Computed values

- Se8 Sn4 Sr1 [R-3m], temp. 300 K: r2SCAN+rVV10 cubic forces at classical thermal displacements percent of harmonic 23, four phonon percent of heat carrying phonons scattering 6, tunnelling percent of conductivity 16
- Am2(CO3)2(C2O4)·2H2O [Amm2]: r2SCAN electron mass (along a) 3.4 m_e
- Ag3 F7 Sn1 [Cm]: r2SCAN powder d 3.27 pm/V, largest d with pump and harmonic polarised alike 6.58 pm/V, Miller ratio 0.469 pm/V
- Pm-3m SrMg(100) on Fm-3m TaC(100): r2SCAN+rVV10 work of separation 1.75 J/m², shortest distance across 2.12 Å, contact potential -0.74 eV
- PbB5O7F3 [Cmc21]: r2SCAN elastic constant (C11) 187 GPa, elastic constant (C12) 5.6 GPa, elastic constant (C13) 23.1 GPa, elastic constant (C22) 69.7 GPa, elastic constant (C23) 9.3 GPa, elastic constant (C33) 53.2 GPa
- Ag2 Be1 S4 Sn1 [I-42m]: r2SCAN calculated least direct gap with spin-orbit coupling 0.78 eV
- Ir1 V1 [C2/m]: r2SCAN volume 13.6 Å³/atom; vs measured: Ir1 V1 (P4/mmm): volume = 13.79 Å³/atom (diffraction)
- K3 P2 Pu1 S8 [P21/c]: r2SCAN+rVV10 sizes of spin moments (with spin-orbit coupling, Pu) 4.61 μB
- TaTe2 (tantalum ditelluride) [R3m]: r2SCAN+rVV10 density 8.75 g/cm³, energy above competing phases 21 meV/atom, cohesive energy 4.86 eV/atom; vs measured: TaTe2 (monoclinic, C2/m): density = 9.4 g/cm³ (298 K)
- ω-zirconium [P6/mmm], (20-21) facet: r2SCAN work function 3.19 eV; vs measured: Zr (P63/mmc): work function = 4.05 eV (thermionic)
- C1 Hf1 In1 Ti1 [P-6m2]: r2SCAN resistivity times mean free path along worst axis 81.8 ×10⁻¹⁶ Ω m²
- pyrite-type silicon diphosphide: r2SCAN nearest neighbours (P–P) 2.15 Å, nearest neighbours (Si–P) 2.41 Å
- As1 Li2 Se4 Tl1 [I-42m]: r2SCAN+rVV10 (remark: doubtful: it includes the strain energy of another functional's geometry) formation energy -0.67 eV/atom
- Ag2 Br8 Cs1 Ru1 [P-1]: r2SCAN+rVV10 net magnetic moment 0.00 μB/atom
- BeCu–Ge(100) interface: r2SCAN with HSE06 band edges (remark: this method failed its lab check) electron barrier 0.58 eV, hole barrier 0.07 eV
- Co1 Mn1 O6 Te1 [P42nm]: r2SCAN+U (remark: may be too low, without LO-TO splitting) highest phonon frequency 755 cm-1
- Fe1 O5 Y2 [Pnma], temp. 300 K: r2SCAN+U cubic forces at classical thermal displacements percent of harmonic 16, four phonon percent of heat carrying phonons scattering 3, tunnelling percent of conductivity 8
- Au1 Nb2 Ru1 [P4/mmm]: r2SCAN shear modulus 96.5 GPa, Young's modulus 253 GPa, Poisson ratio 0.31, density 12.3 g/cm³, hydrostatic bulk modulus 226 GPa, universal anisotropy index 1.3
- Al1 H5 Na2 [P4/mmm], (110) in-plane biaxial strain of +3.6%: SevenNet-0 (machine-learned potential) energy relative to the unstrained cell 4.207 meV/atom, mean in-plane stress, positive in tension 1.601 GPa
- C9H10N2S [P-1]: r2SCAN+rVV10 elastic constant (C45) -3.3 GPa, elastic constant (C46) -1.2 GPa, elastic constant (C56) 0.4 GPa
- Cu1 Ge2 Mn1 Y1 [I-4m2]: r2SCAN nearest neighbours (Cu–Ge) 2.47 Å, nearest neighbours (Mn–Ge) 2.47 Å, nearest neighbours (Y–Ge) 3.12 Å
- Cu6NbVTe8 [P-42m], Cu on Nb's site, in the growth that favours it most: r2SCAN+rVV10 with HSE06 band edges (remark: further charges may be stable) formation energy with Fermi level at valence band top (charge -1) 1.66 eV, formation energy with Fermi level at valence band top (charge -2) 2.67 eV
- Au3 Ca2 Co1 [C2/m]: HISS calculated band gap 0.00 eV
- Hf1 Pt4 Zn2 Zr1 [P4/mmm]: r2SCAN volume 16.0 Å³/atom